According to DFT-LDA, trigonal Hf5TaSiC3 [P3m1, no. 156] has an average volume per atom of 15 A^3/atom.

At the r2SCAN+U level, monoclinic SrCoNpO5 [C2/c, no. 15] shows an average volume per atom of 15 A^3/atom.

According to PET-MAD-S 1.6 (machine-learned potential), monoclinic Y6C3Se2S [C2/m, no. 12] has an average volume per atom of 20 A^3/atom.

At the r2SCAN meta-GGA level, Sr2CaLa [P4mm] shows an average volume per atom of 48 A^3/atom.

At the PET-OMAD-S (machine-learned potential) level, orthorhombic In4AlBP2Bi4 [C222, no. 21] ((1,1) superlattice) shows an average volume per atom of 29 A^3/atom.

Experimentally, SrCo2P2 (I4/mmm) has a volume of 16.71 Å³/atom (diffraction). At the PBEsol+U level, trigonal SrCo2P2 [P3_221, no. 154] shows an average volume per atom of 15 A^3/atom.

Measurements on TaGe2 (P6222) find a volume of 15.79 Å³/atom (diffraction). According to HSEsol+SOC, orthorhombic tantalum digermanide [Fddd, no. 70] has an average volume per atom of 16 A^3/atom.

At the HISS level, orthorhombic Ti2Rh4SiGe [Cmmm, no. 65] ((001) biaxial strain, ε = +0.75%) shows an average volume per atom of 14 A^3/atom.

According to r2SCAN meta-GGA, monoclinic BiTiSe2 [P2/c, no. 13] has an average volume per atom of 25 A^3/atom.

According to GFN1-xTB (tight binding), tetragonal Al5As4Sb [I-4, no. 82] (+2.25% axial strain in the [001] direction) has an average volume per atom of 22 A^3/atom.

According to r2SCAN meta-GGA, Y3Co6Sn5 [Immm] has an average volume per atom of 19 A^3/atom.

Measurements on C14H18Cl2N2 (C2) find a volume of 9.82 Å³/atom (100 K, diffraction). According to r2SCAN+rVV10, C14H18Cl2N2 [C2] has an average volume per atom of 9 A^3/atom.

In the lab, CaSi2B2O8 (Pnma) shows a volume of 10.46 Å³/atom (diffraction). At the BLYP level, danburite (CaSi2B2O8) shows an average volume per atom of 11 A^3/atom.

As measured, AlN (P63mc) has a volume of 10.43 Å³/atom (diffraction). According to r2SCAN meta-GGA, B1 aluminum nitride has an average volume per atom of 8 A^3/atom.

At the r2SCAN meta-GGA level, Mn2Pd4MgBi [C2/m] shows an average volume per atom of 17 A^3/atom.

According to PET-OMAD-S+D3(BJ) (machine-learned potential), TeS2 [C2] (+3.6% biaxial strain in the (100) plane) (remark: doubtful: it relaxed to a cell whose proportions differ from the given one's by over 8%) has an average volume per atom of 22 A^3/atom.

At the DFT (PBEsol) level, orthorhombic Sc2PdLi [Immm, no. 71] shows an average volume per atom of 18 A^3/atom.

At the r2SCAN meta-GGA level, monoclinic NiNb4C2S4 [P2/m, no. 10] shows an average volume per atom of 15 A^3/atom.

At the r2SCAN+rVV10 level, tetragonal ZrPTe [P4/nmm, no. 129] shows an average volume per atom of 23 A^3/atom.

At the r2SCAN+rVV10 level, RbPb2BiSe4 [R3m] shows an average volume per atom of 31 A^3/atom.

At the r2SCAN meta-GGA level, Ce5PaN6 [C2/m] shows an average volume per atom of 16 A^3/atom.

Experimentally, Y3Si2O8Cl (Pnma) has a volume of 13.45 Å³/atom (diffraction). At the r2SCAN meta-GGA level, orthorhombic Y3Si2O8Cl [Pnma, no. 62] shows an average volume per atom of 13 A^3/atom.

According to r2SCAN meta-GGA, ScMg2Ni [I4/mmm] has an average volume per atom of 19 A^3/atom.

According to optPBE-vdW, monoclinic RbNaZnS2 [C2/c, no. 15] has an average volume per atom of 26 A^3/atom.

According to HSE06 hybrid DFT, TaV7 [I4/mmm] (at 12 GPa) has an average volume per atom of 13 A^3/atom.

In experiments on unstrained SiO2 (P3221), the volume is 13.03 Å³/atom (diffraction). According to r2SCAN meta-GGA, hexagonal silica [P6_322, no. 182] (+0.8% axial strain in the [0001] direction) has an average volume per atom of 16 A^3/atom.

At the r2SCAN meta-GGA level, TaNb3Ga2C2 [P3m1] shows an average volume per atom of 14 A^3/atom.

According to r2SCAN meta-GGA, BaCaMgP2 [Cmc21] has an average volume per atom of 27 A^3/atom.

At the r2SCAN+rVV10 level, hexagonal TlInBi [P-6m2, no. 187] shows an average volume per atom of 29 A^3/atom.

According to r2SCAN meta-GGA, tetragonal ScZr6In [P4/mmm, no. 123] has an average volume per atom of 23 A^3/atom.

According to r2SCAN meta-GGA, tetragonal CrCoPd2 [P4/mmm, no. 123] (remark: doubtful) has an average volume per atom of 14 A^3/atom.

According to DFT (PBEsol), RbNaSc2S4 [P-6m2] has an average volume per atom of 22 A^3/atom.